Calculated properties

YAs3S6 in P21/m / r²SCAN+rVV10 / gap slope with pressure 33.2 meV/GPa / calculated gap slope with log volume -0.83 eV / calculated least direct gap slope with log volume -1.07 eV / hydrostatic bulk modulus 25.0 GPa
BiVO4 in C2 / r²SCAN / gap slope with pressure -25.9 meV/GPa / calculated gap slope with log volume 0.56 eV / calculated least direct gap slope with log volume 0.42 eV / hydrostatic bulk modulus 21.5 GPa; vs lab value: BiVO4 (C2/c): bulk modulus = 150 GPa
B10Cs2Na2O17 in C2/c, no. 15 / r²SCAN / gap slope with pressure 159 meV/GPa / calculated gap slope with log volume -4.88 eV / calculated least direct gap slope with log volume -4.95 eV / hydrostatic bulk modulus 30.6 GPa
Sr3N2 in Ia-3 / r²SCAN / gap slope with pressure 20.4 meV/GPa / calculated gap slope with log volume -1.12 eV / calculated least direct gap slope with log volume -1.12 eV / hydrostatic bulk modulus 54.9 GPa
Ge3O8Sr2 in P21/c, no. 14 / r²SCAN / gap slope with pressure 47.4 meV/GPa / calculated gap slope with log volume -2.42 eV / calculated least direct gap slope with log volume -2.36 eV / hydrostatic bulk modulus 50.9 GPa
Br2NbSe2 in C2/m, no. 12 / r²SCAN+rVV10 / gap slope with pressure -148 meV/GPa / calculated gap slope with log volume 3.27 eV / calculated least direct gap slope with log volume 2.80 eV / hydrostatic bulk modulus 22.0 GPa
RbThSe2F in P21/m / r²SCAN+rVV10 / gap slope with pressure -52.2 meV/GPa / calculated gap slope with log volume 1.26 eV / calculated least direct gap slope with log volume 0.89 eV / hydrostatic bulk modulus 24.2 GPa
Na4TeO5 in P-1 / r²SCAN / gap slope with pressure 61.9 meV/GPa / calculated gap slope with log volume -4.03 eV / calculated least direct gap slope with log volume -4.24 eV / hydrostatic bulk modulus 65.1 GPa
LuO4Ta in I41/a, no. 88 / r²SCAN / gap slope with pressure -3.4 meV/GPa / calculated gap slope with log volume 0.51 eV / calculated least direct gap slope with log volume -0.47 eV / hydrostatic bulk modulus 150 GPa
Cu10S13Te4 in Cm, no. 8 / r²SCAN / gap slope with pressure 4.0 meV/GPa / calculated gap slope with log volume -0.17 eV / hydrostatic bulk modulus 43.4 GPa
AsCaO6Ta in P-31c, no. 163 / r²SCAN / gap slope with pressure 16.4 meV/GPa / calculated gap slope with log volume -1.73 eV / calculated least direct gap slope with log volume -1.52 eV / hydrostatic bulk modulus 105 GPa
HfS3 in P21/m, no. 11 / r²SCAN+rVV10 / gap slope with pressure -28.9 meV/GPa / calculated gap slope with log volume 1.14 eV / hydrostatic bulk modulus 39.5 GPa
In2S3 in R-3 / r²SCAN / gap slope with pressure 111 meV/GPa / calculated gap slope with log volume -6.70 eV / calculated least direct gap slope with log volume -6.75 eV / hydrostatic bulk modulus 60.1 GPa; vs lab value: In2S3 (I41/amd): bulk modulus = 63 GPa (powder, high-pressure X-ray diffraction); In2S3 (spinel, Fd-3m): pressure slope of the gap = 76 meV/GPa (298 K, indirect gap, optical absorption)
CuF20Sb2Xe4 in I-4, no. 82 / r²SCAN+rVV10 / gap slope with pressure -21.0 meV/GPa / calculated gap slope with log volume 0.34 eV / calculated least direct gap slope with log volume 0.36 eV / hydrostatic bulk modulus 16.3 GPa